First-principles data

We ran r2SCAN meta-GGA on the Ta-Cu-Zn compound TaCu2Zn in P4/mmm and found that its ρλ product along the least favorable axis is 9.50 ×10⁻¹⁶ Ω m².
We ran r2SCAN meta-GGA on the Sc-W-Mo compound ScW4Mo5 in P4/mmm and found that its orbital-resolved DOS at EF for Sc 3d (eV⁻¹ per Sc atom) is 0.67, its orbital-resolved DOS at EF for W 5d (eV⁻¹ per W atom) is 0.24 and its orbital-resolved DOS at EF for Mo 4d (eV⁻¹ per Mo atom) is 0.49.
When RhSn2 in I4/mcm is calculated with r2SCAN+rVV10, the volume is 19.5 A^3/atom. Experimentally, RhSn2 (I4/mcm) has a volume of 19.25 Å³/atom (diffraction).
We ran AM05 on TaHf2AlB8 in P6/mmm and found that its volume is 9.2 A^3/atom.